Sr4PbSe5 (space group I4/m), on the lattice of Sr4PbS5; HISS; calculated smallest direct gap 2.839 eV
wolframite InTaO4 (space group P2/c), (001)-plane biaxial strain: -0.5%; HSE12s; calculated smallest direct gap 5.944 eV; energy relative to the unstrained cell 0.605 meV/atom; mean in-plane stress, positive in tension -1.645 GPa
GeTe2 (space group P41212); hybrid DFT (HSE06); calculated smallest direct gap 1.759 eV; hole mass (harmonic mean over directions) 0.457 m_e
WMo2S5Te (space group Cm); HISS; calculated smallest direct gap 2.063 eV
PbZn3S3Te (space group R3m); DFT (r2SCAN); calculated smallest direct gap 1.538 eV
CsRb2P (space group Fm-3m), using the CsRb2As cell parameters; hybrid DFT (HSE06); calculated smallest direct gap 1.386 eV
BaSr3Mg2As4 (space group Cm); hybrid DFT (HSE06); calculated smallest direct gap 1.692 eV
chalcopyrite ZnGeAs2; GW (G0W0@r2SCAN); calculated smallest direct gap 1.112 eV [measured: band gap 1.15 eV (chalcopyrite, 300 K)]
As2OSe2 (space group C2/m); DFT (LDA); calculated smallest direct gap 0.488 eV
Li2CdSiSe4 (space group I-4); r2SCAN50; calculated smallest direct gap 6.100 eV
MgScNO (space group P4/mmm); HSE12s; calculated smallest direct gap 2.235 eV
ZnSnSSe (space group P63mc); DFT (LDA); calculated smallest direct gap 1.072 eV
Be2Zn3S5 (space group R3m), using the Be2Zn3Se5 cell parameters; hybrid DFT (HSE06); calculated smallest direct gap 3.267 eV
GaAl2P2As (space group I-4m2), [110] axis strained uniaxially by +3%; mTASK; calculated smallest direct gap 2.601 eV
AgInSe2 (space group Pna21), (100) facet, 11.0 Å thick film; hybrid DFT (HSE06); calculated smallest direct gap 1.619 eV [measured: bulk AgInSe2 (chalcopyrite, I-42d): band gap 1.24 eV (direct)]
RbTlPdF3Br (space group Pm), (001)-plane biaxial strain: +1%; hybrid DFT (HSE06); calculated smallest direct gap 2.985 eV
cubic perovskite BaZrO3, [001] axis strained uniaxially by +2%; hybrid DFT (HSE06); calculated smallest direct gap 4.857 eV [measured: unstrained BaZrO3 (cubic perovskite, Pm-3m): smallest direct gap 4.86 eV (UV-visible transmittance)]
ZrTi2Pt3Si3 (space group P3m1); M08-SO; calculated smallest direct gap 4.288 eV
PbCd4Te2Se3 (space group Cm); GW (G0W0@PBEsol); calculated smallest direct gap 2.023 eV
Cd4SSe2Te (space group P-4m2), at 6 GPa; B1WC; calculated smallest direct gap 1.486 eV
CaO (space group P63/mmc), (0001) facet, 9.5 Å thick film; DFT-PBEsol; calculated smallest direct gap 3.205 eV [measured: bulk CaO (NaCl structure, Fm-3m): smallest direct gap 6.88 eV (2 K, at X)]
ordered LiCl0.5Br0.5 (space group P-4m2), at 1 gigapascals; hybrid DFT (HSE06); calculated smallest direct gap 6.423 eV
KAu2PSe4 (space group I222), at 1.5 GPa; hybrid DFT (HSE06); calculated smallest direct gap 1.577 eV
Sr4Sn2TeSe5 (space group C2/m), using the Ca4Sn2TeSe5 cell parameters; hybrid DFT (HSE06); calculated smallest direct gap 1.728 eV
C2H4N4 (space group P21/c); HSEsol; calculated smallest direct gap 6.101 eV
YBiO3 (space group R-3), at 2 gigapascals; r2SCANh; calculated smallest direct gap 3.745 eV [measured: YBiO3 (defective fluorite-type cubic, Fm-3m): smallest direct gap 3.6 eV (film, spectroscopic ellipsometry and optical transmission)]
SnCdSeTe (space group P63mc); DFT-PBEsol; calculated smallest direct gap 0.561 eV
MgZn2O3 (space group P-3m1); PBE0; calculated smallest direct gap 4.414 eV [measured: MgZn2O3 (alloy, P63mc): band gap 3.99 eV (film, optical transmission)]
C18H8N4S2 (space group C2/m), at 1 gigapascals; r2SCAN+rVV10; calculated smallest direct gap 0.745 eV
AgGaSe2 (space group P-4m2); LAK; calculated smallest direct gap 0.589 eV [measured: AgGaSe2 (I-42d): band gap 1.7 eV (optical absorption edge)]
RbLiS (space group P-6m2); revPBE0; calculated smallest direct gap 4.383 eV
CuGaSi2O6 (space group R3), at 10 gigapascals; DFT (LDA); calculated smallest direct gap 1.121 eV